The electron affinity of vanadium is 51 kJ/mol.

Chromium has an electron affinity of 65 kJ/mol.